Simulation summary

With Boltzmann equation in r2SCAN+U, we obtain for MoGaO3 (space group C2/c) a proportion of κ_lat due to intermode phonon tunnelling at 300 K (Boltzmann transport, r²SCAN+U) of 2.62 % and a mean relative phonon linewidth at 300 K (BTE, r2SCAN+U) of 1.07 %. Calculations on AuBa2P (space group Fm-3m) with PET-OMAD-S (machine-learned potential) yield a compression modulus of 42 GPa. With DFT-r2SCAN, we obtain for ZnCa2SrF8 (space group P2/m) an ωLO,max of 460 cm-1. Calculations on Be3ZnTe4 (space group P-43m) with DFT-r2SCAN yield a static dielectric constant ε0 of 8.8. With r2SCAN+U, we obtain for ReCeK2O6 (space group P4mm) a hull distance of 67 meV atom⁻¹ and a density of 5.50 g/cm³. With r2SCAN+U, we obtain for AuCo2CuO4 (space group P-6m2) a density of 8.80 g/cm³ and a decomposition energy (negative if stable) of 33 meV atom⁻¹. With DFT-PBEsol, we obtain for L12 Pt3Ti (space group Pm-3m) (at 8 GPa) an atomic volume of 14.4 Å³/atom. As measured, Pt3Ti (Pm-3m) at ambient pressure has a volume of 14.80 Å³/atom (diffraction). With DFT-r2SCAN, we obtain for Na6AgAuO2 (space group P-6m2) an electron effective mass of 0.73 m0. Calculations on Tm2CdS4 (space group Fd-3m) with GW (G0W0 from r2SCAN) (remark: 4f levels left out) yield a calculated minimum direct band gap of 2.79 eV, a QP renormalization factor Z_VBM of 0.77 and a Z_CBM of 0.81. As measured, it has a band gap of 2.4 eV (spinel). With DFT-r2SCAN, we obtain for Al2Pd8S (space group C2/m) (remark: metallic, and in good metals electrons carry most of the heat) a Pugh's ductility index (B/G) of 4.35, a longitudinal acoustic velocity of 4.63 km s⁻¹, a speed of sound (transverse waves) of 1.94 km s⁻¹, an average sound velocity of 2.20 km s⁻¹, a T_Debye of 266 K and a κ_min of 0.79 W m-1 K-1. Calculations on electron carriers in alpha-V2Sr2O7 with HSE06 + SOC (remark: The electrons are so heavy that they may hop rather than move in bands, which the calculation assumes) yield a S (600 K, doping 1e+18 cm⁻³) of -775 uV/K, a S (600 K, doping 1e+19 cm⁻³) of -577 uV/K, a S (600 K, doping 1e+20 cm⁻³) of -378 uV/K and a S (600 K, doping 1e+21 cm⁻³) of -181 uV/K. With r2SCAN+rVV10, we obtain for La6SCl8 (space group R-3) a relaxation strain of the exfoliated layer of -0.7 %, a basal spacing of the crystal of 9.22 angstrom and a shortest interatomic distance between layers of 3.60 angstrom.